First-principles data

Compound & Space group & Case & measured & Functional & Remark & Result \\
\hline
Fe (110) in contact with KCl (001) (rock salt structure) & - & - & - & r2SCAN+rVV10 & - & spacing 2.41 Å \\
Zr$_{2}$Ti$_{2}$C$_{3}$ & C2/m & - & - & RPA@r2SCAN & - & energy of formation -0.89 eV/atom \\
CsHoCdTe3 & Cmcm & Cd vacancy, in the growth that favours it most & - & r2SCAN+rVV10 with HSE06 band edges & - & formation energy with Fermi level at valence band top (charge +2) 1.70 eV; formation energy with Fermi level at valence band top (charge 0) 1.28 eV; formation energy with Fermi level at valence band top (charge -1) 1.63 eV; formation energy with Fermi level at valence band top (charge -2) 2.40 eV \\
2H-CuScO$_{2}$ & - & - & - & r²SCAN & - & nearest neighbours (Cu–O) 1.82 Å; nearest neighbours (Sc–O) 2.12 Å \\
Ho2NiAs2 & P63/mmc & - & - & r²SCAN & - & resistivity at 300 K (a) 54 μΩ cm; resistivity at 300 K (c) 130 μΩ cm \\
CePdGa$_{6}$ & P4/mmm & - & - & r²SCAN & - & theoretical band gap 0.00 eV \\
TaRuAs & F$\bar{4}$3m & - & - & PET-OMAD-S (machine-learned potential) & without LO-TO splitting & top optical phonon 222 cm-1 \\
CuAsSe$_{2}$ & Pnma & freestanding sheet, 2 layers & - & rVV10 & - & cleavage energy 0.67 J/m2 \\
NiCo$_{6}$Ge & P$\bar{6}$m2 & -0.75% biaxial strain in the (0001) plane & - & PBEsol & - & volume 10.6 Å³/atom \\
SrCl$_{2}$ & P4$_{2}$/mnm & - & SrCl2 (Fm-3m): band gap = 7.5 eV & TASK & - & theoretical smallest direct gap 8.256 eV \\
NbAuIn$_{2}$ & P4/mmm & - & - & r²SCAN & - & reflectance (450 nm) 46 %; reflectance (550 nm) 46 %; reflectance (633 nm) 45 %; reflectance (650 nm) 45 % \\
V$_{2}$Fe & I4/mmm & on the lattice of V2Ru & - & PET-OMat-S (machine-learned potential) & - & shear modulus (Hill average) 61.08 GPa; Young's modulus (Hill average) 164.2 GPa; elastic constant C11 258.4 GPa; elastic constant C12 155.7 GPa; elastic constant C13 120.3 GPa; elastic constant C33 270.8 GPa \\
4H-SiC & - & Sc$_{\mathrm{C}}$, site 2b at 1/3 2/3 0.44, in the growth that favours it most & - & r2SCAN with HSE06 band edges & further charges may be stable & formation energy with Fermi level in mid gap 8.69 eV \\
Ba$_{2}$Ta$_{2}$O$_{7}$ & Cmcm & (010)-oriented surface & - & r²SCAN & - & surface ionization energy 7.08 eV \\
C$_{10}$H$_{6}$N$_{4}$O$_{4}$ & Fmmm & at 0.5 GPa & - & PET-MAD-S 1.6+D3(BJ) (machine-learned potential) & without LO-TO splitting & top optical phonon 3192 cm-1 \\
C$_{12}$H$_{12}$N$_{2}$Te$_{2}$ & P$\bar{1}$ & - & - & r2SCAN+rVV10 & - & elastic constant (C11) 18.5 GPa; elastic constant (C12) 9.2 GPa; elastic constant (C13) 6.1 GPa; elastic constant (C22) 16.4 GPa; elastic constant (C23) 5.2 GPa; elastic constant (C33) 23.3 GPa \\
SrAu$_{9}$Bi$_{2}$ & R$\bar{3}$m & - & - & r²SCAN & - & field gradient Vzz (Sr) 3.94 ×10²¹ V/m²; field gradient's asymmetry (Sr) 0.00; quadrupole coupling size (Sr) 29.1 MHz; highest NQR line (Sr) 4.85 MHz; field gradient Vzz (Bi) -10.3 ×10²¹ V/m²; field gradient's asymmetry (Bi) 0.00 \\
Sc$_{4}$Ir$_{3}$Ag & P4/mmm & - & - & r²SCAN & - & interband ε2 (0.5 eV) 62; interband ε2 (0.75 eV) 53; interband ε2 (1 eV) 61; interband ε2 (1.25 eV) 39; interband ε2 (1.5 eV) 24; interband ε2 (2 eV) 12 \\
Sc$_{4}$Rh$_{3}$Ag & P4/mmm & - & - & r²SCAN & - & bulk modulus 125 GPa \\
ScZrNiZn & F$\bar{4}$3m & - & - & r²SCAN & - & shear modulus 41.0 GPa; Young's modulus 110 GPa; Poisson ratio 0.34; density 6.28 g/cm³; hydrostatic bulk modulus 112 GPa; universal anisotropy index 0.10 \\
Fm-3m TiC(100) on P63/mmc Cd(0001) & - & - & - & r2SCAN+rVV10 & - & work of separation 1.28 J/m²; shortest distance across 2.30 Å; contact potential 0.708 eV \\
laurionite-type Pb(OH)Br & - & - & - & r²SCAN & - & electron Frohlich coupling 4.09; electron polaron binding 96 meV; mean longitudinal polar phonon 23 meV \\
Li$_{2}$Mg$_{2}$P$_{3}$O$_{9}$N & P2$_{1}$3 & H$_{\mathrm{i}}$, in the growth that favours it most & - & r2SCAN with HSE06 band edges & - & formation energy with Fermi level at valence band top (charge +1) -2.04 eV; formation energy with Fermi level at valence band top (charge -1) 6.42 eV \\
CaZrRh & P4/nmm & - & - & r²SCAN & - & permittivity at 633 nm (ε1) -1.8; permittivity at 633 nm (ε2) 12 \\
CdAl$_{2}$SeTe$_{3}$ & P1 & - & - & SG4 & - & bulk modulus 30 GPa \\
I4/mmm K2MgH4(001) on Fd-3m Si(110), fit 4 & - & - & - & r2SCAN+rVV10 with HSE06 band edges & - & valence offset (film less substrate) -0.0755 eV; conduction offset (film less substrate) 3.41 eV \\
Mn$_{2}$Zn$_{5}$ & - & thin film exposing the (001) face, about 10 Å thick ({11-23} on the underlying hexagonal axes), with Cr for the outermost Mn & - & PBEsol+DMFT & - & theoretical band gap 0.00 eV \\
3R-CuFeO$_{2}$ & - & - & ordered moment = 4.4 μB (for Fe, by neutron diffraction) & HSE06 & - & sizes of the largest moments within atomic spheres (Fe) 4.05 μB; sizes of the largest moments within atomic spheres (O) 0.26 μB \\
IrZn2Ge & P63/mmc & - & - & r²SCAN & - & bulk modulus 153 GPa \\
delafossite PdCoO2 & R-3m & +3.6% shear strain between [11-20] and [0001] & unstrained PdCoO2 (delafossite, R-3m): resistivity = 2.6 μΩ cm (in the basal plane, 300 K, transport) & PBEsol & - & phonon-limited resistivity at 300 K 4.5 μΩ cm \\
MgZn$_{2}$SeTe$_{2}$ & I$\bar{4}$m2 & - & - & r²SCAN & - & volume 28.1 Å³/atom \\
Ag2CdSnS4 & Pm & +4.5% uniaxial strain along [100] & - & PET-OMat-S (machine-learned potential) & - & lowest optical phonon at the zone centre (negative if imaginary) 27.71 cm⁻¹ \\